DFT results

| Compound | Space group | expt. | Method | Incompressibility [GPa] |
|---|---|---|---|---|
| B1 SrO | - | bulk modulus 88 GPa (ultrasonic pulse-echo) | DFT (PBEsol) | 94 |
| cubic Fe2Co3Cd3O12 | Ia-3d | - | r²SCAN+U | 137 |
| rhombohedral NaYC2O6 | R-3 | - | r2SCAN meta-GGA | 53 |
| tetragonal Ga4Ir4Ca | I4/mmm | - | r2SCAN meta-GGA | 157 |
| orthorhombic CsCl3 | Pnma | - | r²SCAN+rVV10 | 14 |
| tetragonal RuTiGe | P4/nmm | - | r2SCAN meta-GGA | 146 |
| orthorhombic GeSi2C2Sn | Imm2 | - | PET-OMat-S (machine-learned potential) | 92 |
| rhombohedral Al2In3PAs4 | R3m | - | SevenNet-0 (machine-learned potential) | 51 |
| NaCu4As2 | R-3m | - | r²SCAN+rVV10 | 66 |
| hexagonal CoScSi | P-62m | - | r2SCAN meta-GGA | 148 |
| hexagonal Hg2La | P6/mmm | - | DFT (PBEsol) | 63 |
| bct Sn | I4/mmm | bulk modulus 56.65 GPa (body-centered tetragonal, high-pressure phase, extrapolated to zero pressure, diamond anvil XRD) | r2SCAN meta-GGA | 42 |
| tetragonal AlBP2 | P-4m2 | - | DFT-LDA | 120 |
| rock-salt LiH | - | bulk modulus 34.8 GPa (polycrystal, 298 K, isothermal, 7Li isotope, Born-Mayer fit, static compression) | DFT (PBEsol) | 37 |
| monoclinic SnGeS3Se | C2/m | - | DFT-LDA | 49 |
| tetragonal Li2CN2 | I4/mmm | - | DFT (PBEsol) | 52 |